With r2SCAN+rVV10, we obtain for CsAgPSe3 in P2_1/c (300 K) a lattice thermal conductivity of 0.38 W/(m K), an isotopically pure lattice thermal conductivity of 0.38 W/(m K), a lattice thermal conductivity in 100 nm grains of 0.34 W/(m K), a lattice thermal diffusivity of 0.29 mm²/s, an isochoric heat capacity of 1.31 MJ/(m³ K) and a heat capacity weighted anharmonic linewidth percent of frequency of 5.4. Calculations on CaBiO3 in R3 (300 K) with r2SCAN yield a lattice thermal conductivity (a) of 4.1 W/(m K), a lattice thermal conductivity (b) of 4.1 W/(m K) and a lattice thermal conductivity (c) of 3.3 W/(m K). Calculations on CuMgRhF6 in P42nm (at 300 K) with r2SCAN yield a lattice thermal conductivity (a) of 3.2 W/(m K), a lattice thermal conductivity (b) of 3.2 W/(m K) and a lattice thermal conductivity (c) of 3.0 W/(m K). With r2SCAN+U, we obtain for ZnMnWO6 in P4_2nm (600 K) a lattice thermal conductivity (a) of 4.0 W/(m K), a lattice thermal conductivity (b) of 4.0 W/(m K) and a lattice thermal conductivity (c) of 3.2 W/(m K). Calculations on Co3O2F4 in P2_1/c (300 K) with r2SCAN+U yield a lattice thermal conductivity of 7.2 W/(m K), an isotopically pure lattice thermal conductivity of 7.2 W/(m K), a lattice thermal conductivity in 100 nm grains of 5.6 W/(m K), a lattice thermal diffusivity of 2.3 mm²/s, an isochoric heat capacity of 3.13 MJ/(m³ K) and a heat capacity weighted anharmonic linewidth percent of frequency of 1.9. With r2SCAN, we obtain for CuMnCr4Se8 in F-43m (300 K) (remark: metallic, and in good metals electrons carry most of the heat; the lattice part leaves out scattering by electrons, so may be too high) a lattice thermal conductivity of 9.4 W/(m K), an isotopically pure lattice thermal conductivity of 9.6 W/(m K), a lattice thermal conductivity in 100 nm grains of 4.4 W/(m K), a lattice thermal diffusivity of 5.0 mm²/s, an isochoric heat capacity of 1.87 MJ/(m³ K) and a heat capacity weighted anharmonic linewidth percent of frequency of 0.70. With r2SCAN, we obtain for Ba3Sc2WO9 in P-3m1 (at 300 K) a lattice thermal conductivity of 5.2 W/(m K), an isotopically pure lattice thermal conductivity of 5.2 W/(m K), a lattice thermal conductivity in 100 nm grains of 3.8 W/(m K), a lattice thermal diffusivity of 2.1 mm²/s, an isochoric heat capacity of 2.41 MJ/(m³ K) and a heat capacity weighted anharmonic linewidth percent of frequency of 2.0. Calculations on CdCrO4 in Cmcm (at 600 K) with r2SCAN yield a lattice thermal conductivity (a) of 2.5 W/(m K), a lattice thermal conductivity (b) of 1.4 W/(m K) and a lattice thermal conductivity (c) of 1.6 W/(m K). With r2SCAN+U, we obtain for NiGaO3 in P-1 (at 600 K) a lattice thermal conductivity of 6.3 W/(m K), an isotopically pure lattice thermal conductivity of 6.3 W/(m K), a lattice thermal conductivity in 100 nm grains of 4.7 W/(m K), a lattice thermal diffusivity of 1.6 mm²/s, an isochoric heat capacity of 4.03 MJ/(m³ K) and a heat capacity weighted anharmonic linewidth percent of frequency of 3.4. Calculations on PtSnO4 in I4_1md (300 K) with r2SCAN yield a lattice thermal conductivity of 19 W/(m K), an isotopically pure lattice thermal conductivity of 20 W/(m K), a lattice thermal conductivity in 100 nm grains of 12 W/(m K), a lattice thermal diffusivity of 7.4 mm²/s, an isochoric heat capacity of 2.61 MJ/(m³ K) and a heat capacity weighted anharmonic linewidth percent of frequency of 0.84. Calculations on Ca2Mg2CuP3 in P6_3/mmc (600 K) with r2SCAN yield a lattice thermal conductivity (a) of 3.0 W/(m K), a lattice thermal conductivity (b) of 3.0 W/(m K) and a lattice thermal conductivity (c) of 1.9 W/(m K). With r2SCAN, we obtain for BaSrAg2Se2F2 in P4mm (300 K) a lattice thermal conductivity (a) of 1.1 W/(m K), a lattice thermal conductivity (b) of 1.1 W/(m K) and a lattice thermal conductivity (c) of 0.56 W/(m K). Calculations on La4FeGa3O12 in P-1 (300 K) with r2SCAN+U yield a lattice thermal conductivity (a) of 4.9 W/(m K), a lattice thermal conductivity (b) of 4.4 W/(m K) and a lattice thermal conductivity (c) of 4.0 W/(m K). Calculations on Ba3CeZrS6 in R-3c (300 K) with r2SCAN+rVV10 yield a lattice thermal conductivity (a) of 1.6 W/(m K), a lattice thermal conductivity (b) of 1.6 W/(m K) and a lattice thermal conductivity (c) of 2.6 W/(m K). With r2SCAN+rVV10, we obtain for ordered Mg0.5Cd0.5Te in Pm (300 K) a lattice thermal conductivity of 2.2 W/(m K), an isotopically pure lattice thermal conductivity of 2.2 W/(m K), a lattice thermal conductivity in 100 nm grains of 1.3 W/(m K), a lattice thermal diffusivity of 1.9 mm²/s, an isochoric heat capacity of 1.16 MJ/(m³ K) and a heat capacity weighted anharmonic linewidth percent of frequency of 2.0. With r2SCAN+U, we obtain for Y3MoO6 in R-3 (300 K) a lattice thermal conductivity of 16 W/(m K), an isotopically pure lattice thermal conductivity of 16 W/(m K), a lattice thermal conductivity in 100 nm grains of 7.6 W/(m K), a lattice thermal diffusivity of 6.7 mm²/s, an isochoric heat capacity of 2.33 MJ/(m³ K) and a heat capacity weighted anharmonic linewidth percent of frequency of 1.1. Calculations on BaAlGeF in P4/nmm (300 K) with r2SCAN yield a lattice thermal conductivity (a) of 7.5 W/(m K), a lattice thermal conductivity (b) of 7.5 W/(m K) and a lattice thermal conductivity (c) of 2.9 W/(m K). With r2SCAN, we obtain for Li2In2SiS6 in Cc (600 K) a lattice thermal conductivity (a) of 1.2 W/(m K), a lattice thermal conductivity (b) of 0.88 W/(m K) and a lattice thermal conductivity (c) of 1.3 W/(m K). Calculations on MgTa2O6 in Pbcn (600 K) with r2SCAN yield a lattice thermal conductivity of 3.4 W/(m K), an isotopically pure lattice thermal conductivity of 3.5 W/(m K), a lattice thermal conductivity in 100 nm grains of 2.8 W/(m K), a lattice thermal diffusivity of 1.0 mm²/s, an isochoric heat capacity of 3.33 MJ/(m³ K) and a heat capacity weighted anharmonic linewidth percent of frequency of 3.3. With r2SCAN+rVV10, we obtain for C4H4CdN10 in Pbcn (at 300 K) a lattice thermal conductivity of 2.1 W/(m K), an isotopically pure lattice thermal conductivity of 2.2 W/(m K), a lattice thermal conductivity in 100 nm grains of 1.8 W/(m K), a lattice thermal diffusivity of 1.2 mm²/s and an isochoric heat capacity of 1.76 MJ/(m³ K). Calculations on ScCl3 in R-3 (600 K) with r2SCAN+rVV10 yield a lattice thermal conductivity of 1.3 W/(m K), an isotopically pure lattice thermal conductivity of 1.3 W/(m K), a lattice thermal conductivity in 100 nm grains of 1.2 W/(m K), a lattice thermal diffusivity of 0.82 mm²/s, an isochoric heat capacity of 1.59 MJ/(m³ K) and a heat capacity weighted anharmonic linewidth percent of frequency of 5.7. With r2SCAN+rVV10, we obtain for Mn3Si2Te6 in P-31c (300 K) a lattice thermal conductivity of 1.3 W/(m K), an isotopically pure lattice thermal conductivity of 1.4 W/(m K), a lattice thermal conductivity in 100 nm grains of 1.0 W/(m K), a lattice thermal diffusivity of 0.94 mm²/s, an isochoric heat capacity of 1.43 MJ/(m³ K) and a heat capacity weighted anharmonic linewidth percent of frequency of 2.5. In experiments on it, the thermal conductivity is 1.76 W/(m K) (in the basal plane, 300 K, PPMS four-probe thermal transport). Calculations on BaGeSe2 in Pmc2_1 (600 K) with r2SCAN+rVV10 yield a lattice thermal conductivity (a) of 1.2 W/(m K), a lattice thermal conductivity (b) of 0.91 W/(m K) and a lattice thermal conductivity (c) of 0.85 W/(m K). With r2SCAN, we obtain for Sm2SnS5 in Pbam (at 600 K) a lattice thermal conductivity of 1.8 W/(m K), an isotopically pure lattice thermal conductivity of 1.8 W/(m K), a lattice thermal conductivity in 100 nm grains of 1.5 W/(m K), a lattice thermal diffusivity of 0.93 mm²/s, an isochoric heat capacity of 1.88 MJ/(m³ K) and a heat capacity weighted anharmonic linewidth percent of frequency of 4.0. With r2SCAN, we obtain for CaBiRuO6 in P-31c (300 K) a lattice thermal conductivity of 5.2 W/(m K), an isotopically pure lattice thermal conductivity of 5.3 W/(m K), a lattice thermal conductivity in 100 nm grains of 3.4 W/(m K), a lattice thermal diffusivity of 2.2 mm²/s, an isochoric heat capacity of 2.36 MJ/(m³ K) and a heat capacity weighted anharmonic linewidth percent of frequency of 1.6. Calculations on ordered In0.5Al0.5O in R-3m (600 K) with r2SCAN (remark: These force constants put the top of the spectrum at 704 cm⁻¹, where frozen waves give 798, so the fit is doubtful; metallic, and in good metals electrons carry most of the heat; the lattice part leaves out scattering by electrons, so may be too high) yield a lattice thermal conductivity of 15 W/(m K), an isotopically pure lattice thermal conductivity of 15 W/(m K), a lattice thermal conductivity in 100 nm grains of 11 W/(m K), a lattice thermal diffusivity of 4.7 mm²/s, an isochoric heat capacity of 3.26 MJ/(m³ K) and a heat capacity weighted anharmonic linewidth percent of frequency of 2.4. With r2SCAN, we obtain for BaGeTeO6 in P312 (300 K) a lattice thermal conductivity of 8.2 W/(m K), an isotopically pure lattice thermal conductivity of 8.4 W/(m K), a lattice thermal conductivity in 100 nm grains of 5.8 W/(m K), a lattice thermal diffusivity of 4.0 mm²/s, an isochoric heat capacity of 2.07 MJ/(m³ K) and a heat capacity weighted anharmonic linewidth percent of frequency of 1.1. Calculations on GdF3 in Pnma (at 300 K) with r2SCAN yield a lattice thermal conductivity of 4.1 W/(m K), an isotopically pure lattice thermal conductivity of 4.1 W/(m K), a lattice thermal conductivity in 100 nm grains of 3.1 W/(m K), a lattice thermal diffusivity of 1.4 mm²/s, an isochoric heat capacity of 2.87 MJ/(m³ K) and a heat capacity weighted anharmonic linewidth percent of frequency of 2.8. Calculations on NaLuSiO4 in Pnma (300 K) with r2SCAN yield a lattice thermal conductivity (a) of 4.9 W/(m K), a lattice thermal conductivity (b) of 7.4 W/(m K) and a lattice thermal conductivity (c) of 5.7 W/(m K). Calculations on Li6Sr3Ta2O11 in Pmma (300 K) with r2SCAN yield a lattice thermal conductivity (a) of 2.5 W/(m K), a lattice thermal conductivity (b) of 2.6 W/(m K) and a lattice thermal conductivity (c) of 2.2 W/(m K). Calculations on CrRhBr6 in C2 (at 300 K) with r2SCAN+U+rVV10 yield a lattice thermal conductivity (a) of 5.9 W/(m K), a lattice thermal conductivity (b) of 5.7 W/(m K) and a lattice thermal conductivity (c) of 1.4 W/(m K). Calculations on Pd2B in Pnnm (600 K) with r2SCAN (remark: metallic, and in good metals electrons carry most of the heat; by r2SCAN, their part is 65 W/(m K) at 300 K; the lattice part leaves out scattering by electrons, so may be too high) yield a lattice thermal conductivity (a) of 1.9 W/(m K), a lattice thermal conductivity (b) of 2.1 W/(m K) and a lattice thermal conductivity (c) of 2.4 W/(m K).